Computed values

Task: estimate the r2SCAN+U result for Cr₂Li₃Na₃F₁₂ garnet.
Answer: calculated band gap E_g 4.24 eV

Task: estimate the HSE06 result for the (0 1 0) ordered Cd₀.₅Zn₀.₅O surface in Pna2₁ (13.7 Å film).
Answer: calculated band gap E_g 1.95 eV

As measured, unstrained CaTiO3 (perovskite, Pnma) has a band gap of 3.5 eV (approximate).
Q: What does r2SCAN+D3(BJ) give for tetragonal calcium titanate perovskite (+1.5% uniaxial strain along [110], other dimensions held)?
A: The calculated band gap E_g is 2.71 eV.

In experiments on BAs (zincblende, F-43m), the band gap is 1.82 eV.
Q: What does HSE06 give for w-boron arsenide?
A: The calculated band gap E_g is 1.77 eV.

Q: What does HSE06 give for Ga₅CuTe₈ in C2?
A: The calculated band gap E_g is 0.83 eV.

Task: estimate the LDA (VWN) result for SrIrIn2 in Cmcm.
Answer: calculated band gap E_g 0.00 eV

Q: What does HSE06 give for SnMnF₆ in R3̄?
A: The calculated band gap E_g is 3.96 eV.

Task: estimate the DD-RSH-CAM with spin-orbit coupling result for yttrium calcium oxyborate in Cm.
Answer: calculated band gap E_g 8.28 eV

Q: What does HSE12s give for Cu₃AsS₃Se in Cm (-2.25% biaxial strain in the (010) plane) (remark: doubtful)?
A: The calculated band gap E_g is 0.65 eV.

Q: What does HSE06 give for BaCl₄ in P1̄?
A: The calculated band gap E_g is 4.10 eV.

Task: estimate the HSE12 result for Al₃In₂CuSc₃ in P6̄2m.
Answer: calculated band gap E_g 0.00 eV

Q: What does rVV10 give for HgBaO₂ in P6₃/mmc?
A: The calculated band gap E_g is 2.05 eV.

Task: estimate the HSE06 result for Sn₃AmI₈ in P3m1.
Answer: calculated band gap E_g 1.36 eV

In experiments on Bi2O2IBr (alloy, P4/nmm), the band gap is 1.81 eV (diffuse-reflectance absorption edge).
Task: estimate the r2SCAN+rVV10 result for Bi₂O₂IBr in P4mm.
Answer: calculated band gap E_g 1.85 eV

Q: What does PBEsol give for BiMgCa₂As in Cmc2₁?
A: The calculated band gap E_g is 0.37 eV.

Task: estimate the HSE06 result for Sn₁₃Te₁₀S₃ in R3.
Answer: calculated band gap E_g 0.40 eV

Task: estimate the HSE06 result for Ba2CuF6 in I4/mmm.
Answer: calculated band gap E_g 3.79 eV

Measurements on unstrained C (graphite, P63/mmc) find a band gap of 0.0 eV (0 K).
Q: What does HSE06 give for graphite (C) in P63/mmc (+0.75% uniaxial strain along [1-100])?
A: The calculated band gap E_g is 0.00 eV.

Q: What does HSE06 give for NbW5Mo2 in I4/mmm?
A: The calculated band gap E_g is 0.00 eV.

Q: What does DD-RSH-CAM give for sodium tetraiodoaluminate in I4̄?
A: The calculated band gap E_g is 6.41 eV.

Measurements on Co3LuB2 (P6/mmm) find a band gap of 0 eV (a metal, no gap).
Q: What does WC give for Co₃LuB₂ in P6/mmm?
A: The calculated band gap E_g is 0.00 eV.

Task: estimate the HSE06 result for Ca₂SrNP in P4/mmm.
Answer: calculated band gap E_g 1.17 eV

Task: estimate the GW (G₀W₀@r2SCAN) result for Cs2H2FCl3 in Fmm2.
Answer: calculated band gap E_g 7.79 eV

Task: estimate the MS-PBEl result for Cu₃Nb₄ in P6/mmm.
Answer: calculated band gap E_g 0.00 eV

Task: estimate the r2SCAN+U result for Fe₂Ca₃Si₄O₁₄ in C2/c.
Answer: calculated band gap E_g 2.27 eV

Q: What does HSE06 give for TiSnO4 in P-421m?
A: The calculated band gap E_g is 3.53 eV.

Task: estimate the HSE06 result for PuTl₂Li₂Se₄ in C2/m.
Answer: calculated band gap E_g 1.06 eV

Task: estimate the r2SCAN result for WVNbTi in F4̄3m.
Answer: calculated band gap E_g 0.00 eV

Task: estimate the HSE06 result for tricalcium uranate in R3̄.
Answer: calculated band gap E_g 4.17 eV

Task: estimate the HSE06 result for PaYbSr₂O₆ in R3̄m.
Answer: calculated band gap E_g 4.67 eV

Q: What does HSE06 give for Al₁₀Cu₂NbTaTi₂ in I4/mmm?
A: The calculated band gap E_g is 0.00 eV.

Task: estimate the HSE06 result for TeSe₂ in R3̄m.
Answer: calculated band gap E_g 0.44 eV